Computed values

- FeO<sub>4</sub>P (#109): r²SCAN+U formation energy -1.81 eV/atom; vs measured: FeO4P (phase not stated): formation enthalpy -299.6 kcal/mol (298 K)
- NiPd<sub>2</sub>Zn<sub>3</sub> (#123): r²SCAN formation energy -0.47 eV/atom
- S<sub>3</sub>Sb<sub>16</sub> (#166): r²SCAN+rVV10 formation energy -0.04 eV/atom
- AlAuTe<sub>2</sub> (#121): r²SCAN+rVV10 formation energy -0.29 eV/atom
- La<sub>3</sub>MgN (#221): r²SCAN formation energy -0.71 eV/atom
- Au<sub>2</sub>BaP<sub>2</sub>Sr (#164): r²SCAN formation energy -1.05 eV/atom
- Ag<sub>2</sub>Cu<sub>2</sub>In<sub>2</sub>TiZr (#115): r²SCAN formation energy -0.11 eV/atom
- C<sub>23</sub>H<sub>13</sub>NO<sub>2</sub> (#11): r²SCAN+rVV10 formation energy -0.03 eV/atom
- C<sub>4</sub>Ta<sub>2</sub>V<sub>3</sub> (#12): r²SCAN formation energy -0.59 eV/atom
- Co<sub>3</sub>NiS<sub>8</sub> (#12): PET-OMat-S (machine-learned potential) (remark: doubtful: it includes the strain energy of another functional's geometry) formation energy -0.29 eV/atom
- Cs2RbLaF6 (Fm-3m): BLYP formation energy -3.60 eV/atom
- Ag<sub>2</sub>CdGeTe<sub>4</sub> (#119): r²SCAN formation energy -0.10 eV/atom
- Ag<sub>7</sub>Co (#225): rVV10 (remark: not the ground state) formation energy 0.17 eV/atom
- chalcopyrite CuGaS<sub>2</sub>: r²SCAN+rVV10 formation energy -0.71 eV/atom
- BaSnSr (#62): r²SCAN formation energy -0.72 eV/atom
- Hf<sub>2</sub>Ir<sub>2</sub>PtSb<sub>3</sub>Sc (#156): r²SCAN formation energy -1.12 eV/atom
- CaSi<sub>3</sub>Zn<sub>4</sub> (#123): r²SCAN formation energy -0.17 eV/atom
- S<sub>2</sub>V<sub>3</sub> (#139): r²SCAN+rVV10 formation energy -0.86 eV/atom
- Cd<sub>2</sub>InNaS<sub>4</sub> (#121): r²SCAN formation energy -0.93 eV/atom
- Mg3GaN (Pm-3m): r²SCAN formation energy -0.45 eV/atom
- V2Ru3Ga (P4/mmm): r²SCAN formation energy -0.43 eV/atom
- SrMg (C2/m): r²SCAN formation energy -0.02 eV/atom
- AuMgTiZn (#216): r²SCAN formation energy -0.34 eV/atom
- ordered RbBr<sub>0.75</sub>I<sub>0.25</sub> (#65): GAM (remark: doubtful: it includes the strain energy of another functional's geometry) formation energy -1.72 eV/atom
- Cu<sub>4</sub>Ni<sub>2</sub>P<sub>6</sub>Sr<sub>3</sub> (#71): r²SCAN formation energy -0.71 eV/atom
- MgNi2Ga (P42/mmc): MACE-MPA-0 (machine-learned potential) formation energy -0.32 eV/atom
- La2CuSn (P21/m): r²SCAN formation energy -0.54 eV/atom
- CuRhSiZn (#216): PET-MAD-S 1.6 (machine-learned potential) formation energy -0.20 eV/atom
- hexagonal P4O10 (R3c): r²SCAN formation energy -2.03 eV/atom; vs measured: formation enthalpy -713.2 kcal/mol (hexagonal (H form), 298 K)
- Ba<sub>5</sub>Sb<sub>6</sub>Sn<sub>2</sub> (#55): r²SCAN+rVV10 formation energy -0.99 eV/atom
- Ge<sub>3</sub>Lu<sub>5</sub> (#193): SCAN formation energy -0.84 eV/atom; vs measured: formation enthalpy -745 kJ/mol (at 298 K)
- AuCu<sub>2</sub>Ga (#59): r²SCAN formation energy -0.12 eV/atom